DFT (r2SCAN) run on Pd4W in No. 87 finished: calculated SOC-corrected band gap = 0.00 eV
r²SCAN+rVV10 run on NpSn2Te6Tl3 in No. 12 finished: total magnetic moment per atom = 0.00 μB per atom
DFT (PBEsol) run on USi3 in Pm-3m finished: atomic volume = 15.8 Å³/atom [lab value: volume = 16.44 Å³/atom (diffraction)]
DFT (r2SCAN) run on Chevrel-phase MgMo3Se4 in No. 2 finished: conduction-band effective mass at 13° to the b direction = 0.77 m₀, electron mass 22° off the c-axis = 1.6 m₀, electron mass in a direction 25° away from the perpendicular to the b–c plane = 3.9 m₀
DFT (r2SCAN) run on Ba3CaO6Pb2 in No. 164 finished: in-plane electron effective mass m*ab = 0.50 m₀, effective electron mass in the c direction = 0.97 m₀
DFT (r2SCAN) run on FeRu3 in No. 59 (remark: metallic, and in good metals electrons carry most of the heat) finished: bulk/shear modulus ratio = 1.91, longitudinal speed of sound = 6.34 km/s, shear sound velocity = 3.52 km/s, mean sound speed = 3.92 km/s, Debye temperature = 495 K, minimum lattice thermal conductivity = 1.3 W/mK
r²SCAN+U run on Ba2MnNbO6 in No. 15 finished: atomic volume = 13.4 Å³/atom
r²SCAN+rVV10 run on Ca2Ge2S3Sr2 in No. 166 finished: total magnetic moment per atom = 0.00 μB per atom
DFT (r2SCAN) run on LiNb2O8Ta in No. 8 finished: crystallographic density Dx = 5.210 g/cm³, mean NN distance = 1.877 angstrom, lattice parameter along the a axis = 12.97 angstrom, lattice parameter b = 3.832 angstrom, lattice parameter c = 6.768 angstrom, lattice parameter β (conventional cell) = 108.0 deg
SOGGA run on MoRh in No. 65 finished: N(E) within ~0.2 eV of EF = 0.897 states/eV per atom, ⟨vF⟩ = 3.521 10⁵ m/s
DFT (r2SCAN) run on Mn5Nb2Ti3 in No. 87 finished: crystallographic density Dx = 7.35 g/cm³, E_coh = 4.38 eV per atom, total DOS at the Fermi energy = 0.68 per eV per atom
r²SCAN+U and HSE06 run on FeMn2O6W in No. 1 (remark: signs depend on the cell's orientation) finished: piezoelectric polarisation per unit strain, e21 = 0.43 C/m2, piezoelectric polarisation per unit strain, e22 = -0.19 C/m2, piezoelectric polarisation per unit strain, e23 = 0.22 C/m2, piezoelectric polarisation per unit strain, e24 = -0.43 C/m2, piezoelectric polarisation per unit strain, e25 = -0.15 C/m2, piezoelectric polarisation per unit strain, e26 = 0.27 C/m2
DFT (r2SCAN) run on Pu2P3N7 in P21212 finished: elastic tensor component C11 = 362 GPa, elastic tensor component C12 = 132 GPa, elastic tensor component C13 = 94.3 GPa, elastic tensor component C22 = 377 GPa, elastic tensor component C23 = 103 GPa, elastic tensor component C33 = 305 GPa
r²SCAN+rVV10 run on AgS3Sb in No. 148 finished: elastic tensor component C15 = -3.2 GPa
DFT (r2SCAN) run on Hg2Ge2AsP3 in C2 finished: G = 37.7 GPa, Young's modulus E = 96.1 GPa, Poisson's ratio ν = 0.27, crystallographic density Dx = 6.42 g/cm³, incompressibility K = 70.7 GPa, elastic anisotropy index Aᵁ = 0.64
r²SCAN+rVV10 run on AgF12Rh2 in No. 2 finished: elastic tensor component C45 = -4.1 GPa, elastic tensor component C46 = 0.7 GPa, elastic tensor component C56 = -2.3 GPa
DFT (r2SCAN) run on ordered ZnIn1.5Ga3.5 in No. 10 finished: shortest Zn–Ga bond length = 2.47 angstrom, shortest Ga–Ga bond length = 2.51 angstrom, shortest In–Ga bond length = 2.78 angstrom, shortest Zn–In bond length = 3.12 angstrom
HSE06 with spin–orbit coupling run on CuAlS2 (copper aluminum disulfide) in No. 115, holes finished: (S²σ/τ)_max at T = 300 K = 10 ×10¹⁰ W/(m K² s), (S²σ/τ)_max at T = 600 K = 39 ×10¹⁰ W/(m K² s), (S²σ/τ)_max at T = 900 K = 67 ×10¹⁰ W/(m K² s)
DFT (r2SCAN) run on Ag2BiGa in No. 166 finished: Ag 4d electron count per atom (filled states) = 9.8, centroid of the occupied Ag 4d PDOS (EF = 0) = -5.24 eV, Ga 4s electron count per atom (filled states) = 1.5, centroid of the occupied Ga 4s PDOS (EF = 0) = -6.17 eV, Ga 4p electron count per atom (filled states) = 2.2, centroid of the occupied Ga 4p PDOS (EF = 0) = -3.32 eV
r²SCAN+rVV10 run on AgBa2I2S2 in No. 139 finished: calculated SOC-corrected band gap = 0.00 eV
HSE06 with spin–orbit coupling run on AsBa3N in No. 194 finished: Sa (undoped, 900 K) = -209 μV/K, Seebeck tensor component Scc at 900 K without doping = 353 μV/K
DFT (r2SCAN) run on Pd3PtSi4Y2 in No. 115 finished: interband part of Im ε(ω) at a photon energy of 3 eV = 9.0, interband part of Im ε(ω) at a photon energy of 5 eV = 7.3
r²SCAN with hybrid band edges run on a-Zr0.7Al0.3O1.85/Ge (remark: a learned potential made the glass; this method failed its lab check) finished: CBO (barrier for electrons) = 2.388 eV, VBO (barrier for holes) = 3.024 eV
DFT (r2SCAN) run on Fe3Ti4V in No. 123 finished: G = 93.9 GPa, Young's modulus E = 238 GPa, Poisson's ratio ν = 0.27, crystallographic density Dx = 6.33 g/cm³, incompressibility K = 170 GPa, elastic anisotropy index Aᵁ = 0.20
r²SCAN+U run on NaCrGe2O6 in C2/c finished: magnetic Curie temperature = 11 K, magnetic ordering temperature in the mean-field approximation = 23 K, Curie–Weiss temperature = 23 K, spin-wave bandwidth = 8.0 meV, spin wave stiffness D = 7.7 meV Å², exchange stiffness A = 0.08 pJ/m [lab value: Curie temperature = 6 K (by magnetometry, on a powder), Curie-Weiss temperature = 11.8 K (from the magnetic susceptibility, on a polycrystal)]
r²SCAN+rVV10 run on Ba2BrCuO2 in No. 166, at 300 K finished: median MFP of heat-carrying phonons = 21 nm, median velocity of the phonons responsible for heat conduction = 1.9 km/s, median heat-carrier lifetime = 11 ps
DFT (r2SCAN) run on In2O5Pb3Se in No. 123 finished: lowest q = 0 optical phonon frequency ν_opt (minus sign if imaginary) = -153.5 cm^-1
hybrid DFT (HSE06) run on BaTi5O11 (barium pentatitanate) in No. 14, holes finished: thermoelectric power at 900 K and a carrier density of 1e+18 cm⁻³ = 779 μV/K, thermoelectric power at 900 K and a carrier density of 1e+19 cm⁻³ = 581 μV/K, thermoelectric power at 900 K and a carrier density of 1e+20 cm⁻³ = 383 μV/K, thermoelectric power at 900 K and a carrier density of 1e+21 cm⁻³ = 189 μV/K
r²SCAN+rVV10 run on Zn(0001) on B-ended AlB2(10−14) (aluminium diboride structure) finished: interfacial cleavage energy = 1.54 J/m², effective work of adhesion min(W_sep, 2γ_metal) = 1.15 J/m², Young–Dupré contact angle = 0 deg, interface spacing = 1.47 angstrom
hybrid DFT (HSE06) run on diamond cubic silicon, bismuth–platinum complex (Bi_Si–Pt_Si) finished: (+/0) donor level above the valence band = 0.50 eV, (+/0) donor level below the conduction band = 0.64 eV
r²SCAN+rVV10 run on tetradymite (Bi14S8Te13) finished: average electron effective mass = 0.16 m₀
DFT (r2SCAN) run on F6In3Li in No. 225 finished: main component Vzz of the EFG tensor at Li = 0.00 ×10²¹ V/m², main component Vzz of the EFG tensor at F = 7.16 ×10²¹ V/m², asymmetry parameter of the electric field gradient at F = 0.00